DFT results

| compound | symmetry | system | experiment | method | remark | result |
|---|---|---|---|---|---|---|
| MgZn4S5 | R3m | (0001) plane strained biaxially by +1.5% | - | PBEsol | - | hole mass (harmonic mean over directions) 0.458 m_e; energy relative to the unstrained cell 3.630 meV/atom; mean in-plane stress, positive in tension 2.059 GPa |
| AlBC | P2_1/m | - | - | PBE | - | volume 9.2 Å³ per atom |
| Ba3IrN3 | P6_3/m | - | - | r2SCAN+rVV10 | - | spin polarisation of the current, negative for the minority spin 0.0 %; root-mean-square Fermi velocity 2.72 10⁵ m/s; lowest plasma frequency of any direction 0.26 eV; resistivity times mean free path 37.7 10⁻¹⁶ Ω m²; resistivity times mean free path, along the best axis 12.8 10⁻¹⁶ Ω m²; highest plasma frequency of any direction 3.28 eV |
| NbSiAs | P4/nmm | - | - | WC | - | density of states within about 0.2 eV of the Fermi level 0.207 states/eV per atom |
| RePS | Pmn2_1 | - | - | HSE06 | - | calculated band gap 0.00 eV |
| AlBAs2 | P-4m2 | (001) plane strained biaxially by +1% | - | r2SCAN | doubtful | electron effective mass 0.21 electron masses |
| Mg2NbN3 | Cmcm | - | - | r2SCAN | - | formation energy -1.23 eV per atom |
| U2Ti | P6/mmm | - | density 15.22 g/cm³ | PBE | - | density 15.66 g/cm³; energy above competing phases -78 meV/atom; cohesive energy 6.02 eV/atom; states at Fermi level 1.70 per eV per atom |
| Li2MnH4 | I4/mmm | - | - | r2SCAN | - | density 1.89 g/cm³; cohesive energy 2.48 eV/atom |
| CsIr2P2 | I4/mmm | - | - | PBEsol | - | density 8.84 g/cm³; states at Fermi level 0.23 per eV per atom |
| KNbO3 (potassium niobate) | P4mm | - | - | HSE06@PBE | - | calculated band gap 3.49 eV |
| CaSnO3 | Pnma | - | density 5.572 g/cm³ (perovskite type, X-ray cell volume) | r2SCAN+rVV10 | - | density 5.60 g/cm³; energy above competing phases -31 meV/atom; cohesive energy 5.42 eV/atom |
| L10 platinum manganese | - | transition: Néel | Néel temperature 975 K | PBE linear response, Monte Carlo | - | Néel temperature by linear response 915 K |
| Mo3SiP2 | P-62m | - | - | r2SCAN | - | volume 14.6 Å³ per atom |
| Li4Cu3S4 | P3m1 | - | - | r2SCAN | - | volume 16.6 Å³ per atom |
| CsKSn2O3 | Cm | - | - | r2SCAN, at 0 K, by one route | - | spontaneous polarisation 2.1 μC/cm² |